First-principles data

C16H22N8NiO10 in P-1
functional: r2SCAN+rVV10
magnetisation μ_0M: 0.045 T

Ga6InMg2 in Immm
functional: r2SCAN meta-GGA
lightness in the CIE L*a*b* color space: 87
a* (CIELAB colour): -1
b* value: -2
CIELAB chroma C*: 2

C2/c LiTa3O8(110) on Fm-3m LiI(110)
functional: r2SCAN+rVV10 with HSE06 band edges
barrier height for holes going from LiTa3O8 to LiI: -2.27 eV
barrier height for electrons going from LiI to LiTa3O8: -2.33 eV

Sr2Cu3O5 in Immm
functional: r2SCAN meta-GGA
effective hole mass parallel to b: 0.95 m₀
hole mass parallel to the c-axis: 1.3 m₀
a-axis hole effective mass: 25 m₀

amorphous Ge14Sb14As8Te64
functional: r2SCAN with HSE06's shift
remark: a learned potential made the glass
n at 1550 nm: 4.643

BaAsSe3 in P21/c, at 600 K
functional: r2SCAN+rVV10
wavenumber below which modes carry 50% of the heat in a polycrystal with 100 nm grains: 24 cm^-1
wavenumber below which modes carry 90% of the heat in a polycrystal with 100 nm grains: 71 cm^-1

MoWSiGe3 in Cm
functional: BEEF-vdW
electronic DOS in a window of about ±0.2 eV centered on the Fermi energy: 0.186 states/eV per atom

YbSeO3Cl in Pnma
functional: r2SCAN meta-GGA
average volume per atom: 17.9 Å^3/atom

Pd3AgO6 in Cmmm
functional: r2SCAN meta-GGA
DOS at the Fermi level: 0.20 per eV per atom

D019 Fe3Ge, under biaxial strain of -3.6% in the (0001) plane
functional: DFT (PBEsol)
average volume per atom: 10.9 Å^3/atom
experiment: unstrained Fe3Ge (P63/mmc): volume 12.21 Å³/atom (diffraction)

PrBr3(10-10) covered by Pd3S(001)
functional: r2SCAN+rVV10
remark: this method failed a lab check: work of separation
work of separation: 0.703 J m⁻²

BiYO4 in P2/c, oxygen self-interstitial, host decomposition products as atomic reservoirs
functional: r2SCAN with HSE06 band edges
E_f(q = +2, E_F = E_VBM): -0.65 eV
E_f(q = +1, E_F = E_VBM): 0.69 eV
E_f(q = 0, E_F = E_VBM): 1.81 eV
E_f(q = -1, E_F = E_VBM): 4.10 eV
E_f(q = -2, E_F = E_VBM): 6.72 eV

RuRh3 in I4/mmm
functional: DFT (PBEsol)
wavenumber of the lowest-lying optical phonon at the Brillouin zone centre (negative if imaginary): 178.7 cm^-1
phonon-induced electrical resistivity parallel to the basal plane at 300 K: 6.837 micro-ohm cm
ρ_c (phonon-limited, 300 K): 8.057 micro-ohm cm
EPC constant λ: 0.471
electronic mean free path ℓ at 300 K: 6.104 nm

ZnAgPdCa in R3m
functional: r2SCAN meta-GGA
optical dielectric constant (real part, 633 nm): -7.5
imaginary relative permittivity (2nk) at 633 nm: 4.0

(10-10) Au5Sc surface in P-62m, 17.3 Å thick
functional: r2SCAN+SOC
remark: doubtful: it includes the strain energy of another functional's geometry
surface formation energy: 1.08 J m⁻²

K5SnSb3 in P21/c
functional: r2SCAN+rVV10
energy above hull (E_hull): 0.0 meV/atom
energy of cohesion: 2.39 eV atom⁻¹
crystallographic density D_x: 3.33 g/cc
ΔH_f (incl. SOC): -0.561 eV atom⁻¹

ordered Sn0.5Ge0.5Se in Pmc2_1, for T = 300 K
functional: r2SCAN+rVV10
50% quantile of the κ_L-weighted phonon frequency distribution: 40 cm^-1
90% quantile of the κ_L-weighted phonon frequency distribution: 97 cm^-1

ZnNi3Fe in C2/m
functional: r2SCAN meta-GGA
Fe-site V_zz: -2.59 ×10²¹ V/m²
quadrupole asymmetry parameter for iron: 0.70
Zn-site V_zz: -1.37 ×10²¹ V/m²
quadrupole asymmetry parameter for zinc: 0.31
Zn quadrupolar coupling magnitude: 4.04 MHz
highest Zn NQR frequency: 1.19 MHz

Ti2CBr2 in R-3m
functional: r2SCAN+rVV10
average volume per atom: 17.2 Å^3/atom

vanadia (V2O5) in Pnma, vanadium self-interstitial
functional: r2SCAN+rVV10 with HSE06 band edges
remark: further charges may be stable
(+5/+4) defect level above the top of the valence band: 1.76 eV
(+5/+4) defect level below the bottom of the conduction band: 1.80 eV
(+2/+1) defect level above the top of the valence band: 2.90 eV
(+2/+1) defect level below the bottom of the conduction band: 0.66 eV

Zn17Yb2 in R-3m
functional: r2SCAN meta-GGA
absorptive part of the interband relative permittivity at 0.5 eV: 169
absorptive part of the interband relative permittivity at 0.75 eV: 88
absorptive part of the interband relative permittivity at 1 eV: 50
absorptive part of the interband relative permittivity at 1.25 eV: 29
absorptive part of the interband relative permittivity at 1.5 eV: 27
absorptive part of the interband relative permittivity at 2 eV: 25

MgFe2Y3 in P4/mmm
functional: PET-OMat-S (machine-learned potential)
stiffness matrix element C44: 24.23 GPa
Poisson's ratio (Voigt–Reuss–Hill average): 0.266
v_L (polycrystal): 3.878 km/s
aggregate shear-wave velocity V_S: 2.190 km/s
θ_D from elastic constants: 259.6 K

OsSe2 in Pa-3
functional: r2SCAN meta-GGA
single-axis rms displacement u_rms (Os, 0 K): 0.025 Å
single-axis rms displacement u_rms (Se, 0 K): 0.033 Å

Ce2O2Te in I4/mmm
functional: r2SCAN+U
remark: without LO-TO splitting
maximum zone-center phonon frequency (no LO-TO splitting): 423 cm^-1